| Compound | Symmetry | Case | Method | Remark | Result | measured |
|---|---|---|---|---|---|---|
| Pb2Mn7O9 | Imm2 | - | r2SCAN+U | - | formation energy from the elements -1.8 eV atom⁻¹ | - |
| F6 Mo1 Pd2 Tl1 | No. 225 | - | r2SCAN+U | - | D_calc 6.64 g/cc; energy relative to competing phases 650 meV atom⁻¹ | - |
| Cu1 O2 Sn1 | No. 99 | free-standing 2D crystal, 3-layer | PBE+D3(BJ) | doubtful | cleavage energy Ecl 0.5 J/m^2 | - |
| Zr2CN | R-3m | - | rev-vdW-DF2 | - | DOS within ~0.2 eV of EF 0.257 states/eV per atom; Fermi velocity averaged over the Fermi surface 8.199 10⁵ m/s | - |
| Mo2Sn9S4 | P-3m1 | - | r2SCAN+rVV10 | - | net magnetization 0.0 μB/atom | - |
| Ba1 Cd1 Na2 P2 | No. 26 | - | r2SCAN+rVV10 | - | D_calc 4.01 g/cc; atomization energy per atom 2.88 eV atom⁻¹ | - |
| proustite silver thioarsenite | - | - | r2SCAN+rVV10 | - | D_calc 5.62 g/cc; energy relative to competing phases -3 meV atom⁻¹; atomization energy per atom 3.27 eV atom⁻¹ | density 5.6 g/cm³ (proustite, specific gravity, rounded) |
| Ag1 Al1 Cu1 | No. 156 | - | EAM (force field) | - | elastic stiffness coefficient c44 32.80 GPa; Poisson's ratio νH in the Hill approximation 0.360; polycrystalline P-wave velocity 4.874 km s⁻¹; shear sound speed (polycrystalline) 2.282 km s⁻¹; θD from elastic constants 307.6 K | - |
| Ge1 Mn2 Ni2 Se1 | No. 115 | - | r2SCAN | - | D_calc 7.02 g/cc; energy relative to competing phases 206 meV atom⁻¹; atomization energy per atom 4.01 eV atom⁻¹; DOS at EF 0.33 per eV per atom | - |
| β-cristobalite silica | No. 122 | -1.5% isotropic strain within the (110) plane | PBEsol | - | volume 15 A^3/atom | unstrained SiO2 (P3121): volume 12.58 Å³/atom (diffraction) |
| B2 Nb2 Si1 | No. 127 | - | PBEsol | - | volume 11 A^3/atom | - |
| 2H-copper indium oxide | - | at p = 4 GPa | PBEsol | - | minimum optical phonon frequency ω_min at the Γ point (imaginary modes negative) 32.27 cm^-1; mean κ_lat (T = 300 K) 26.95 W/m-K; κ_lat ⊥ c at 300 K 24.55 W/m-K; κph ∥ c at 300 K 31.74 W/m-K; isotropic average of the lattice thermal conductivity tensor at 300 K in the absence of isotopic disorder 27.46 W/m-K | - |